First-principles data

## BaMoF6 [P-1]
r²SCAN+U results
rms displacement along one axis at 0 K (Ba): 0.040 Å
rms displacement along one axis at 0 K (Mo): 0.037 Å
rms displacement along one axis at 0 K (F): 0.068 Å

## Li2Ni7Ga3 [Fmmm]
anisotropic Eliashberg theory in r²SCAN results
superconducting temperature by anisotropic Eliashberg theory in r2SCAN: 0.0 K

## CaCoGa₂ [R3̄m]
r2SCAN meta-GGA results
field gradient Vzz (Ca): -1.09 ×10²¹ V/m²
field gradient's asymmetry (Ca): 0.02
quadrupole coupling size (Ca): 1.08 MHz
highest NQR line (Ca): 0.231 MHz
field gradient Vzz (Co): 4.37 ×10²¹ V/m²
field gradient's asymmetry (Co): 0.30

## Ca5Sb2Te2 [Cmce], at 300 K
r²SCAN+rVV10 results
frequency below which heat is carried (50%): 35 cm-1
frequency below which heat is carried (90%): 110 cm-1

## Sc2Ni3PtSi4 [P-4m2]
r2SCAN meta-GGA results
mean Bader charge (Sc): 1.63 e
mean Bader charge (Ni): -0.93 e
mean Bader charge (Pt): -1.88 e
mean Bader charge (Si): 0.35 e

## Fe₂WO₆ [P4₂/mnm]
r²SCAN+U results
bulk modulus: 213 GPa

## quartz (SiO₂) [P3₂21], silicon–oxygen divacancy (V_Si–V_O)
r2SCAN meta-GGA results
binding energy (positive if they attract) (v_O(0) + v_Si(0) → v_O–v_Si(0)): 5.04 eV
binding energy (positive if they attract) (v_O(0) + v_Si(-1) → v_O–v_Si(-1)): 5.71 eV

## Ba₅Si₂N₆ [P2₁2₁2₁]
r2SCAN meta-GGA results
strongest Raman line: 788 cm-1
strongest Raman line percent of area: 9
strongest Raman line efficiency: 220 ×10⁻⁹ per cm per sr
total Raman efficiency: 2400 ×10⁻⁹ per cm per sr
mean electronic permittivity: 5.96

## melt-quenched amorphous aluminum boron silicon oxynitride (Al₀.₃₉B₀.₃₂Si₀.₂₉O₀.₆₇₄N₀.₆₄₇)
r²SCAN+rVV10 results
remark: a learned potential made the glass
mean Born charge (Al): 2.84 e
mean Born charge (B): 2.08 e
mean Born charge (N): -2.20 e
mean Born charge (O): -1.91 e
mean Born charge (Si): 3.22 e

## PrMg₈Zn₄ [I4/mmm]
r2SCAN meta-GGA results
shear modulus: 41 GPa
Young's modulus: 97 GPa

## Cmc21 Ag2GeS3(100) on P42/mnm SnO2(110)
r²SCAN+rVV10 with HSE06 band edges results
valence offset (film less substrate): 2.76 eV
conduction offset (film less substrate): 1.53 eV

## GaAl₄ [R3̄m]
r2SCAN meta-GGA results
absorption of a small sphere in water (400 to 700 nm): 2.4 μm²/μm³
absorption of a small sphere in water (700 to 1350 nm): 0.84 μm²/μm³

## SrRu₂O₆ [P3̄1m]
vdW-DF3-opt1 results
volume: 13.4 Å³ per atom

## Zr₆AgO [P1̄]
r2SCAN meta-GGA results
interband ε2 (3 eV): 14
interband ε2 (5 eV): 7.0

## CuAlSeS [Cc], holes in the valence band
HSE06 with spin–orbit coupling results
Seebeck coefficient at 900 K (doping 1e+18 per cm³): 732 μV/K
Seebeck coefficient at 900 K (doping 1e+19 per cm³): 535 μV/K
Seebeck coefficient at 900 K (doping 1e+20 per cm³): 344 μV/K
Seebeck coefficient at 900 K (doping 1e+21 per cm³): 186 μV/K

## Ca₂RuO₄ [Pbca]
r2SCAN meta-GGA results
remark: without LO-TO splitting
highest zone-center phonon frequency: 677 cm⁻¹

## Na₂NpPuN₄ [P2/m], at 300 K
r2SCAN meta-GGA results
frequency below which heat is carried (50%): 70 cm-1
frequency below which heat is carried (90%): 168 cm-1

## Ba2InBiSb [P21/m]
r²SCAN+rVV10 results
formation energy: -0.95 eV per atom

## Li₂CuGaAl₂Ge₆N₁₂ [Pc]
HSE06 hybrid DFT results
calculated band gap with spin-orbit coupling: 2.68 eV

## Ti₃Sn₅O₁₆ [C2]
DFT (PBEsol) results
formation energy: -2.27 eV per atom

## CuCdAlTe3 [Cm], holes
r²SCAN with spin–orbit coupling results
remark: The undoped crystal's own electrons and holes change the coefficient by 10 μV/K or more up to 10¹⁸ per cm³ at 900 K, and the second set's often at heavier doping and lower temperature too. Those values hang on the gap, and on giving electrons and holes the same relaxation time. r2SCAN usually makes a gap too narrow. HSE06 gives these bands a gap of 1.36 eV
Seebeck coefficient at 600 K (doping 1e+18 per cm³): 557 μV/K
Seebeck coefficient at 600 K (doping 1e+19 per cm³): 362 μV/K
Seebeck coefficient at 600 K (doping 1e+20 per cm³): 188 μV/K
Seebeck coefficient at 600 K (doping 1e+21 per cm³): 59 μV/K

## CaTiVIr2 [I-4m2]
r2SCAN meta-GGA results
bulk modulus: 149 GPa

## RbTl2Sn2Cl7 [Imm2]
r²SCAN+rVV10 results
hole mass (along a): 0.22 m_e
hole mass (along c): 4.7 m_e

## Sc2Pd2Ga3 [C2/m]
r2SCAN meta-GGA results
permittivity at 633 nm (ε1): -5.2
permittivity at 633 nm (ε2): 15

## GaAl₃N₄ [P4̄3m], nitrogen-on-gallium antisite
r²SCAN with HSE06 band edges results
transition level above valence band (-1/-2): 4.28 eV
transition level below conduction band (-1/-2): 0.35 eV

## MnP-type PdSi [Pnma]
DFT (PBEsol) results
volume: 14.5 Å³ per atom
lab value: volume 14.51 Å³/atom (diffraction)

## Y₃MgZn [Cmcm]
r2SCAN meta-GGA results
net magnetic moment: 0.00 μB per atom

## MgAl(HPO₄)(PO₄)·2H₂O [P2₁]
r²SCAN shifted to the HSE06 gap results
refractive index at 589 nm (at 42° from a): 1.53
refractive index at 589 nm (at 29° from c): 1.54
refractive index at 589 nm (along b): 1.56

## La₈RhSb₂ [C2/m]
r2SCAN meta-GGA results
mean Bader charge (La): 0.70 e
mean Bader charge (Rh): -2.02 e
mean Bader charge (Sb): -1.78 e

## Ta₅VCo₁₀ [Immm], +1.5% biaxial strain in the (001) plane
r2SCAN meta-GGA results
remark: doubtful: it relaxed to a cell whose proportions differ from the given one's by over 8%
calculated band gap: 0.00 eV

## Sn₂Pb₂GeSTe₄ [Imm2], -1% biaxial strain in the (001) plane
r2SCAN meta-GGA results
longest distance from Te to its first shell of neighbours: 3.477 Å
strain normal to the (001) plane: 0.107 %

## Bi13O20 [I23]
r2SCAN meta-GGA results
density: 9.17 g/cm³
energy above competing phases: 24 meV/atom
cohesive energy: 3.87 eV/atom